First-principles data

Task: estimate the rVV10 result for TlAs in P4/nmm.
Answer: D_calc 8.734 g/cm3, average distance from each atom to its closest neighbor 3.030 angstrom, cell length a 4.848 angstrom, lattice parameter c 4.519 angstrom and average distance from the Tl site to its 4 nearest neighbors 3.030 angstrom

Q: What does r²SCAN give for BaSbTe3 in P212121?
A: The shear modulus is 13 GPa and the Young's modulus (Y) is 34 GPa.

Q: What does PBEsol give for Sn6Ta5V in C2/m, no. 12?
A: The volume is 22.1 Å³/atom.

Q: What does r²SCAN give for AlFeIrTi in F-43m, no. 216 (evaluated at temperature T = 300 K)?
A: The median mean free path of heat carriers is 91 nm, the median group velocity of heat-carrying phonons is 3.3 km s⁻¹ and the thermal-conductivity-weighted median phonon lifetime is 22 ps.

Task: estimate the r²SCAN+U result for B12Co2Na2O21 in C2/c, no. 15.
Answer: hull distance 3 meV atom⁻¹ and D_calc 2.83 g/cm3

Task: estimate the MN12-SX result for BiCsS2 in R3m, no. 160.
Answer: calculated E_g^dir 2.343 eV
In the lab, BiCsS2 (β, CsSbS2 type, P21/c) shows a band gap of 1.43 eV.

Task: estimate the PBEsol result for CrIrTiZn(110) in F-43m, no. 216 (t_film = 4.3 Å).
Answer: calculated E_gap 0.00 eV

Q: What does rVV10 give for S2Se3Sn3Ti in P3m1, no. 156 (remark: without LO-TO splitting)?
A: The maximum zone-center phonon frequency (no LO-TO splitting) is 310 1/cm.

Task: estimate the r²SCAN result for chalcostibite CuS2Sb ([001] axis strained uniaxially by -0.5%) (remark: without LO-TO splitting).
Answer: maximum zone-center phonon frequency (no LO-TO splitting) 341 1/cm
In the lab, CuS2Sb (orthorhombic chalcostibite, Pnma) shows a highest zone-centre phonon of 332 cm⁻¹ (film, Raman spectroscopy).

Task: estimate the r²SCAN result for Ga as a dilute alloying solute in GeSi7Ti4 in P-1, no. 2 (remark: it replaces Ge; with a chemical potential of 0.0 eV for the replaced atom).
Answer: solution energy referenced to the solute's elemental chemical potential -0.33 eV

Task: estimate the r²SCAN result for LaTi2Al20 in Fd-3m.
Answer: L* (CIELAB colour) 87, a* coordinate in CIELAB color space 0.00, b* 4 and chroma (C*_ab) 4

Task: estimate the r²SCAN result for Ag2B3Ir4 in Amm2, no. 38.
Answer: average imaginary part of the interband relative permittivity (800–2500 nm) 27

Q: What does r²SCAN+rVV10 give for KNdTe2 in R-3m, no. 166 (remark: 4f levels left out)?
A: The hull distance is 0.0 meV atom⁻¹, the D_calc is 4.94 g/cm3 and the formation energy per atom including spin-orbit coupling is -1.661 eV per atom.

Q: What does r²SCAN+D3(BJ) give for Sb4Se4BrCl3 in P3m1 (-1.2% uniaxial strain along [1-100])?
A: The lowest zone-centre optic mode frequency (negative when imaginary) is 35.32 1/cm.

Task: estimate the LDA result for LuO6Y3 in P3m1, no. 156.
Answer: m_h* (harmonic average over directions) 0.912 mₑ

Task: estimate the r²SCAN+rVV10 result for GaK3Te3 in P21/c, no. 14.
Answer: second-order elastic constant C44 5.0 GPa, second-order elastic constant C55 10.0 GPa, second-order elastic constant C66 2.9 GPa, second-order elastic constant C15 3.2 GPa, second-order elastic constant C25 -3.7 GPa and second-order elastic constant C35 2.9 GPa